Calculated properties

Calculations on Mo3Fe2O8 (P63mc) with optB86b-vdW yield a calculated band gap of 0.0 eV. When it is measured, the band gap is 1.08 eV (300 K, ellipsometry).

With r2SCAN, we obtain for Sr2IrPdAl4 (Amm2) a colour CIELAB (L*) of 76, a colour CIELAB (a*) of 5, a colour CIELAB (b*) of 15 and a colour CIELAB (C*) of 16.

With PBEsol, we obtain for Rh3Cr (Pm-3m) a volume of 13 Å³ per atom.

With r2SCAN, we obtain for Ta3Nb2Mo2 (R-3m) a plasma frequency of 6.23 eV, a rms Fermi velocity of 5.15 ×10⁵ m/s, a resistivity times mean free path of 7.04 ×10⁻¹⁶ Ω m², a lowest plasma frequency of 6.08 eV, a highest plasma frequency of 6.30 eV and a resistivity times mean free path along best axis of 6.91 ×10⁻¹⁶ Ω m².

Calculations on Te-site F (F_Te) in MoTe2 (P-6m2) (Wyckoff site 2h, x = 1/3, y = 2/3, z = 0.08, optimal growth conditions for forming this defect) with r²SCAN+rVV10 with HSE06 band edges yield a formation energy with Fermi level in mid gap of 1.83 eV.

Calculations on Pb3Ag2Br8 (C2/m) with r²SCAN + spin-orbit coupling yield a valence spin splitting of 0.00 meV, a valence spin splitting coefficient α of 0.00 eV Å, a conduction spin splitting of 0.00 meV and a conduction spin splitting coefficient α of 0.00 eV Å.

With AFQMC on cohesion (against r²SCAN), we obtain for MgCuLiSiS4 (I-4) a correction by AFQMC to the cohesive energy of 0.05 eV per atom.

Calculations on HfY3Rb3S8 (R-3m) with r²SCAN+rVV10 yield an electron density of states mass of 0.66 m_e, an effective density of conduction states at 300 K of 1.4e+19 per cm³, a distance to the next conduction band of 0.26 eV, a hole mass of 0.90 m_e, a hole density of states mass of 2.1 m_e and an effective density of valence states at 300 K of 7.7e+19 per cm³.